Computed values

| formula | symmetry | system | method | remark | result | experiment |
|---|---|---|---|---|---|---|
| elpasolite Cs₂KCrF₆ | - | - | DFT-r2SCAN | doubtful: two programs disagree under PBEsol | largest spin moment on one atom 2.847 μB | - |
| NiC2N2S2 | C2/m | - | rVV10 | - | largest spin moment on one atom 1.342 μB | ordered moment = 1.75 μB (for Ni, at 1.5 K, by neutron diffraction, on a powder) |
| FeRh2S4 | P-1 | on the lattice of FeRh2Se4 | DFT-HSE06 | - | largest spin moment on one atom 3.608 μB | - |
| La₂NiTiO₆ | P2₁/c, #14 | (010) face, 5.5 Å film | DFT-HSE06 | - | largest spin moment on one atom 1.697 μB | - |
| MnPtCl₆ | R-3, #148 | - | DFT-HSE06 | doubtful: two programs disagree under PBEsol | largest spin moment on one atom 4.618 μB | - |
| NaCuMnTe₂ | P3m1, #156 | - | PBEsol0 | - | largest spin moment on one atom 4.464 μB | - |
| Cs3CoCl5 | I4/mcm | - | BEEF-vdW | - | largest spin moment on one atom 2.446 μB | ordered moment = 3.2 μB (tetragonal, for Co, neutron diffraction) |
| Fe₁₂Si₃Ge | Pm-3m, #221 | - | MS2 | - | largest spin moment on one atom 2.481 μB | - |
| Fe₂GeO₅ | Cmcm, #63 | (001) face, 9.4 Å film | HSE12 | - | largest spin moment on one atom 4.158 μB | - |
| Fr₃FeF₆ | Fm-3m, #225 | - | DFT-PBEsol | - | largest spin moment on one atom 4.040 μB | - |
| SrRuTeO₆ | P312, #149 | - | r2SCAN+D3(BJ) | - | largest spin moment on one atom 1.291 μB | - |
| VN₂F₄ | P-1, #2 | - | HSE06+D3(BJ) | - | largest spin moment on one atom 0.824 μB | - |
| GdAgOSe | P4/nmm, #129 | +3% biaxial strain in the (001) plane | PBEsol+SOC | - | largest spin moment on one atom 6.727 μB; largest orbital moment on one atom, in size 0.027 μB | - |
| chromium selenide bromide | C2/m, #12 | spins parallel | rVV10 | - | largest spin moment on one atom 2.844 μB | - |
| Na₄BiCo₃O₈ | R-3m, #166 | - | DFT-r2SCAN | - | largest spin moment on one atom 2.830 μB | - |
| Sr₂CuF₆ | Cmce, #64 | - | r2SCANh | - | largest spin moment on one atom 0.787 μB | - |
| oxygen | P4₂/mnm, #136 | at 3 GPa | TASK | - | largest spin moment on one atom 0.840 μB | - |
| Sr₂HfNiO₆ | P4/mmm, #123 | -0.75% biaxial strain in the (110) plane | DFT-HSE06 | - | largest spin moment on one atom 0.995 μB | - |
| TiAgF₆ | P-1, #2 | - | vdW-DF | - | largest spin moment on one atom 0.555 μB | - |
| TaMo3O8 | R-3 | - | DFT-r2SCAN | doubtful: the result may have an error that comes from the set-up or the analysis | largest spin moment on one atom 1.565 μB | - |
| MnReIr8 | P4/m | spins 120° spiral | DFT-PBEsol | - | largest spin moment on one atom 2.400 μB; density of states within about 0.4 eV of the Fermi level 0.889 states/eV per atom | - |
| NdB3O6 | C2/c | - | HSE12 | - | largest spin moment on one atom 2.904 μB | - |
| Mn2CoAl | F-43m | - | N12 | doubtful | largest spin moment on one atom 2.122 μB | - |
| VS2 | Pa-3 | - | DFT-HSE06 | - | largest spin moment on one atom 2.555 μB | - |